Values from experiment

Experiment gives NaYCO3F2 (Pnma, 32 atoms per cell, diffraction) a cell volume V of 402.1 Å³.

Experiment gives HgS (β, F-43m, Z = 4, single crystal) a cell volume V of 200.3 Å³.

Experiments find that Pt5Ca (Cu5Ca type, P6/mmm, 6 atoms per cell) has a cell volume V of 107.1 Å³.

Experiments find that Ir5Mg2SiB2 (P4/mbm, Z = 2) has a cell volume V of 251.2 Å³.

Experiments find that EuCuSb (P63/mmc, Z = 2) has a cell volume V of 150.6 Å³.

Experiment gives LiSO3F (C2/m, 24 atoms per cell, diffraction) a cell volume V of 324.1 Å³.

Experiments find that SmInCu2 (Fm-3m, 16 atoms per cell, diffraction) has a cell volume V of 305.1 Å³.

Experiments find that LaC2 (body-centred tetragonal, I4/mmm, 6 atoms per cell) has a cell volume V of 102.7 Å³.